Computed values

Ga2MoO6 in P4_2/mnm, temperature: 300
functional: PBEsol
lattice thermal conductivity in its best direction at 300 K by the Boltzmann equation in PBEsol: 4.75 W/(m K)
mean lattice thermal conductivity with one isotope of each element at 300 K by the Boltzmann equation in PBEsol: 4.52 W/(m K)
share of the heat-carrying phonons' scattering that is by four-phonon collisions at 300 K by the Boltzmann equation in PBEsol: 11.2 %
free path beyond which half of the heat is carried at 300 K by the Boltzmann equation in PBEsol: 7.0 nm
lattice thermal conductivity along a at 300 K by the Boltzmann equation in PBEsol: 4.75 W/(m K)
lattice thermal conductivity along b at 300 K by the Boltzmann equation in PBEsol: 4.75 W/(m K)

LaLu2Zn in P4mm
functional: PET-OMat-S (machine-learned potential)
lowest optical phonon at the zone centre (negative if imaginary): 68.29 cm⁻¹

cubic La2O3 in Ia-3, V(O)
functional: HSE06
zero phonon line (hole capture at charge +1): 3.08 eV
relaxation energy (hole capture at charge +1): 0.71 eV
mean phonon energy (hole capture at charge +1): 49 meV
lower bound on the Huang Rhys factor (hole capture at charge +1): 14.5
classical barrier to nonradiative capture (hole capture at charge +1): 1.96 eV
emission peak if radiative (hole capture at charge +1): 2.37 eV

Ca8Mg2Ni in C2/m
functional: r²SCAN
remark: metallic, and in good metals electrons carry most of the heat
bulk over shear modulus: 2.42
longitudinal sound speed: 4.30 km/s
transverse sound speed: 2.22 km/s
mean sound speed: 2.48 km/s
Debye temperature: 228 K
minimum lattice thermal conductivity: 0.46 W/(m K)

V3Mo3N4 in P4mm
functional: PET-OMat-S (machine-learned potential)
remark: without LO-TO splitting
highest zone-center phonon frequency: 610 cm⁻¹

Mn2Hf3MoN3 in P4/mmm
functional: r²SCAN
net magnetic moment: 0.00 μB per atom

Ba5SrIn3 in P6_3/mcm
functional: r²SCAN
permittivity at 633 nm (ε1): -3.2
permittivity at 633 nm (ε2): 12

CsTlGeSeS2 in C2/m
functional: r²SCAN+rVV10
hole mass (along b): 0.56 m_e
hole mass (at 16° from a): 2.8 m_e
hole mass (at 16° from the normal to the ab plane): 7.0 m_e

CaAu8Al2 in C2/m
functional: r²SCAN
permittivity at 633 nm (ε1): -14
permittivity at 633 nm (ε2): 21

YCuSnS3 in P2_1/m
functional: r²SCAN + SOC
undoped Seebeck coefficient (best conducting, 900 K): -376 μV/K
undoped Seebeck coefficient (second, 900 K): -250 μV/K
undoped Seebeck coefficient (third, 900 K): -449 μV/K

Zr6MnFe in Amm2
functional: r²SCAN
magnetisation: 0.24 T
spin polarisation at Fermi level: -10 %

La2Co2Ge in C2/c
functional: r²SCAN
electrons per atom (filled shells, La 5d): 2.3
band centre from the Fermi level (filled shells, La 5d): -2.19 eV
electrons per atom (filled shells, La 4f): 0.2
band centre from the Fermi level (filled shells, La 4f): -1.43 eV
electrons per atom (filled shells, Co 3d): 7.8
band centre from the Fermi level (filled shells, Co 3d): -1.84 eV

Cu2ZnIn2S5 in Cm, at 300 K
functional: r²SCAN
lattice thermal conductivity within one 100 nm grain (a): 3.1 W/(m K)
lattice thermal conductivity within one 100 nm grain (b): 4.2 W/(m K)
lattice thermal conductivity within one 100 nm grain (c): 3.0 W/(m K)

ScTiPd4Al2 in P4/mmm
functional: r²SCAN
plasma frequency: 4.29 eV
rms Fermi velocity: 4.53 ×10⁵ m/s
resistivity times mean free path: 13.1 ×10⁻¹⁶ Ω m²
lowest plasma frequency: 4.19 eV
highest plasma frequency: 4.34 eV
resistivity times mean free path along best axis: 12.7 ×10⁻¹⁶ Ω m²

PtNb2S4Se2 in C2/m
functional: SOGGA11
calculated band gap: 0.00 eV

BaZnAl2 in R-3m
functional: OFR2
remark: doubtful: it includes the strain energy of another functional's geometry
formation energy: -0.21 eV per atom

Nb5Ga2Al in I4/mcm
functional: r²SCAN
field gradient Vzz (Ga): -4.93 ×10²¹ V/m²
field gradient's asymmetry (Ga): 0.40
quadrupole coupling size (Ga): 20.4 MHz
highest NQR line (Ga): 10.5 MHz
field gradient Vzz (Al): 0.27 ×10²¹ V/m²
field gradient's asymmetry (Al): 0.00

Sr2ZnSnSe5 in Cmc2_1, 119Sn nuclear gamma resonance (NGR) spectrum
functional: r²SCAN+rVV10
isomer shift against CaSnO3 or SnO2 (Sn): 1.48 mm/s
quadrupole splitting (Sn): 0.56 mm/s
field gradient Vzz (Sn): -6.72 ×10²¹ V/m²
field gradient's asymmetry (Sn): 0.27

MgNb3S6 in P6_322
functional: r²SCAN
phonon energy below which half of the resistivity at 77 K lies: 18 meV

ordered GaAs0.4Sb0.6 in R3m, +1.5% biaxial strain in the (0001) plane
functional: vdW-DF
volume: 30.4 Å³ per atom

ErCo4B in P6/mmm
functional: r²SCAN
site moments without 4f moments (B): -0.07 μB

Pt2B(0001)/t-HfO2(001) interface
functional: r²SCAN+rVV10
remark: this method failed a lab check: work of separation
work of separation: 1.44 J/m²

Ba2InNbO6 in Fm-3m
functional: r²SCAN
shear modulus: 87 GPa
Young's modulus: 221 GPa

tetragonal Zr2Cu
functional: isotropic Eliashberg theory in r²SCAN
superconducting temperature by isotropic Eliashberg theory in r2SCAN, with any correction for spin-orbit coupling: 0.6 K

K5SbO4F2 in Amm2
functional: r²SCAN
electron density of states mass: 0.62 m_e
effective density of conduction states at 300 K: 1.2e+19 per cm³
distance to the next conduction band: 2.30 eV
hole mass: 10 m_e
hole density of states mass: 22 m_e
effective density of valence states at 300 K: 2.6e+21 per cm³

ZrRh4Zn2Ge in P4/mmm
functional: r²SCAN
bulk modulus: 201 GPa

Zr3GeO8(103) covered by SrMg2Bi2(10-11)
functional: r²SCAN+rVV10 with HSE06 band edges
valence offset (film less substrate): 4.04 eV
conduction offset (film less substrate): -1.11 eV

Mo4IrCoSi2 in P-4m2
functional: PBEsol+DMFT
largest lasting moment of a d shell in the paramagnet: 0.576 μB
largest instantaneous moment of a d shell: 1.728 μB
mass enhancement of the quasiparticles: 1.441

NbZn2Al in P4/mmm, (001) slab
functional: r²SCAN
surface energy: 2.03 J/m²

NaZr2AsTe2 in R-3m
functional: r²SCAN+rVV10
unscreened plasma energy of free electrons: 3.07 eV
least unscreened plasma energy over polarisations: 0.90 eV
lowest plasmon: 1.34 eV
width of clear window above plasmon: 0.00 eV
sunlight absorbed by an opaque piece: 59 %
daylight through a 10 nm film: 42 %

Cs2USCl5 in I4mm
functional: r²SCAN+U
sizes of spin moments (with spin-orbit coupling, U): 1.04 μB

MgCeSn in I4/mmm, +1% biaxial strain in the (100) plane
functional: LDA
density of states within about 0.2 eV of the Fermi level: 3.408 states/eV per atom
spin polarisation near the Fermi level: 76.23 %
largest spin moment on one atom: 0.717 μB
experiment: unstrained MgCeSn (Pnma): ordered moment 1.45 μB (for Ce, 2 K, neutron powder diffraction)